Computed values

Crystal & Space group & Theory & r2SCAN band gap with spin-orbit coupling [eV] & measured \\
\hline
Cs1 H3 Zn1 & P2$_{1}$/c & r2SCAN + SOC & 3.97 & - \\
Ba1 Cl8 Ge1 Pb2 & P2/m & r2SCAN + SOC & 3.16 & - \\
Ni1 P1 Rb1 S4 & I4/mcm & r2SCAN + SOC & 1.18 & - \\
Li$_{2}$SeO$_{4}$·H$_{2}$O & P2$_{1}$ & r2SCAN + SOC & 5.06 & - \\
InGaSn2S5 & Cmc21 & r2SCAN + SOC & 0.87 & - \\
Na3 S6 Sb2 Sc1 & C2/m & r2SCAN + SOC & 1.64 & - \\
SiH4Se & Amm2 & r2SCAN + SOC & 3.47 & - \\
O2 Ti1 & Pnma & r2SCAN + SOC & 2.62 & O2 Ti1 (TiO2(B)): band gap = 3.0 eV (n-type) \\
Cu2 Mg1 Se4 Sn1 & I-42m & r2SCAN + SOC & 0.19 & - \\
Ba3 O1 S2 & P-3m1 & r2SCAN + SOC & 2.41 & - \\
F8 Hg1 Na6 & Fm-3m & r2SCAN + SOC & 3.57 & - \\
B2 O5 Te1 & C2/c & r2SCAN + SOC & 3.99 & - \\
As1 Cd1 La1 O1 & P4/nmm & r2SCAN + SOC & 1.49 & - \\
Ca1 O5 Ti2 & Cmcm & r2SCAN + SOC & 3.19 & - \\
As3 Lu1 Zn3 & P6$_{3}$/mmc & r2SCAN + SOC & 0.38 & - \\
As1 I1 Na6 O5 & F-43m & r2SCAN + SOC & 2.66 & - \\
Br2 Pd2 S1 & I4$_{1}$/amd & r2SCAN + SOC & 1.04 & - \\
Ac1 P5 & P2$_{1}$/m & r2SCAN + SOC & 0.12 & - \\
Cl2 H1 La1 & P6$_{3}$/mmc & r2SCAN + SOC & 4.64 & - \\
Ba2 N15 Rb1 & P2/c & r2SCAN + SOC & 4.27 & - \\
K2 Li12 Te7 & P-3 & r2SCAN + SOC & 2.68 & - \\
Ba1 Pa1 S6 Ta1 & P-31c & r2SCAN + SOC & 1.72 & - \\
Mg1 Se4 Y2 & Fd-3m & r2SCAN + SOC & 1.66 & - \\
Al1 Cu2 Ga1 Te4 & I-42m & r2SCAN + SOC & 0.37 & Al1 Cu2 Ga1 Te4 (alloy, I-42d): band gap = 1.45 eV (nanostructure) \\
AgInSnSe3 & Cmcm & r2SCAN + SOC & 0.78 & - \\
Se3 Sn1 Sr2 & C2/c & r2SCAN + SOC & 1.86 & - \\
Cd1 O4 Tl1 V1 & P2$_{1}$/m & r2SCAN + SOC & 3.07 & - \\
La1 N3 V1 & P1 & r2SCAN + SOC & 0.87 & - \\
Br8 Ga2 Na1 Rb1 & R-3 & r2SCAN + SOC & 3.97 & - \\
Sn4 Sr1 Te5 & Immm & r2SCAN + SOC & 0.33 & - \\
NaAcMo2O8 & I-4 & r2SCAN + SOC & 4.09 & - \\
Ag1 Ca1 S3 Sc1 & P2$_{1}$/m & r2SCAN + SOC & 0.92 & - \\